Fe$_{2}$DyBaO$_{5}$ in Pmma; r²SCAN+U; largest spin moment within a sphere without 4f moments 3.73 μB
InPt$_{2}$AcLi in I-4m2; r2SCAN meta-GGA; interband ε2 (0.5 eV) 55; interband ε2 (0.75 eV) 68; interband ε2 (1 eV) 52; interband ε2 (1.25 eV) 30; interband ε2 (1.5 eV) 16; interband ε2 (2 eV) 10
brannerite-type ZnV2O6 in C2/m; rSCAN; theoretical band gap 2.44 eV [experimental value: band gap 2.09 eV (powder, diffuse reflectance)]
non-crystalline La$_{20}$Al$_{20}$O$_{60}$, nitrogen on the oxygen site; HSE06 hybrid DFT (remark: this method missed its lab check; a learned potential made the glass; only 2 of 6 sites gave a value); standard deviation over sites of the vertical level above valence band (charge +1 to 0) 2.03 eV
NpPtRbS$_{3}$ in Cmcm; r²SCAN+rVV10; band centre from the Fermi level (filled shells, Np 5f) -0.88 eV; electrons per atom (filled shells, S 3p) 4.5; band centre from the Fermi level (filled shells, S 3p) -3.23 eV
Pd15CuZn4 in P4/mmm; r2SCAN meta-GGA; mean Bader basin volume (Pd) 15.5 Å³; mean Bader basin volume (Cu) 11.2 Å³; mean Bader basin volume (Zn) 11.1 Å³
Sn$_{6}$Nb$_{6}$Sc in P6/mmm; r2SCAN meta-GGA; plasma frequency 2.33 eV; rms Fermi velocity 4.67 ×10⁵ m/s; resistivity times mean free path 44.9 ×10⁻¹⁶ Ω m²; lowest plasma frequency 2.21 eV; highest plasma frequency 2.56 eV; resistivity times mean free path along best axis 34.8 ×10⁻¹⁶ Ω m²
Ta$_{2}$CuSb$_{3}$ in P-4m2, in the unit cell of CuZr$_{2}$Sb$_{3}$; HSE06 hybrid DFT; lowest optical phonon at the zone centre (negative if imaginary) 77.13 cm⁻¹
BaAl(BO3)F2 in P-62c, electrons; HSE06 + SOC; Seebeck coefficient at 900 K (doping 1e+18 per cm³) -534 μV/K; Seebeck coefficient at 900 K (doping 1e+19 per cm³) -338 μV/K; Seebeck coefficient at 900 K (doping 1e+20 per cm³) -157 μV/K
Zn$_{4}$B$_{6}$O$_{13}$ in I-43m, native oxygen interstitial, at the chemical potential limit most favorable to the defect; r²SCAN with HSE06 band edges; formation energy with Fermi level at valence band top (charge +2) 2.51 eV; formation energy with Fermi level at valence band top (charge +1) 1.93 eV; formation energy with Fermi level at valence band top (charge 0) 3.03 eV; formation energy with Fermi level at valence band top (charge -1) 6.19 eV; formation energy with Fermi level at valence band top (charge -2) 10.38 eV
C8H26O4Pt2 in P-1; r²SCAN+rVV10; energy above hull 181 meV/atom; cohesive energy 3.94 eV/atom; density 2.96 g/cm³; formation energy with spin-orbit coupling -0.284 eV/atom
Fm-3m LuN(100) on F-43m ZnSe(110); r²SCAN+rVV10; work of separation 0.61 J/m²; shortest distance across 2.08 Å; interface dipole -1.75 eV
NiAl(110) [Pm-3m]/CuAu$_{3}$(110) [Pm-3m]; r²SCAN+rVV10; work of separation 3.09 J/m²; shortest distance across 2.62 Å; contact potential -0.24 eV
orthorhombic SnMgN$_{2}$, lithium on the magnesium site; r²SCAN with HSE06 band edges (remark: further charges may be stable); unpaired electrons (charge 0) 1; unpaired electrons (charge -1) 0.00
ReRb$_{2}$Cs$_{3}$O$_{6}$ in C2/m; r2SCAN meta-GGA; electrons per atom (filled shells, Cs 5p) 5.9; band centre from the valence band top (filled shells, Cs 5p) -8.02 eV; electrons per atom (filled shells, Rb 4p) 6.0; band centre from the valence band top (filled shells, Rb 4p) -9.93 eV; electrons per atom (filled shells, Re 5d) 3.9; band centre from the valence band top (filled shells, Re 5d) -4.10 eV
La$_{2}$CN$_{3}$Cl in Cmmm, hole transport; r²SCAN + SOC; Seebeck coefficient at 300 K (doping 1e+18 per cm³) 572 μV/K; Seebeck coefficient at 300 K (doping 1e+19 per cm³) 376 μV/K; Seebeck coefficient at 300 K (doping 1e+20 per cm³) 193 μV/K; Seebeck coefficient at 300 K (doping 1e+21 per cm³) 46 μV/K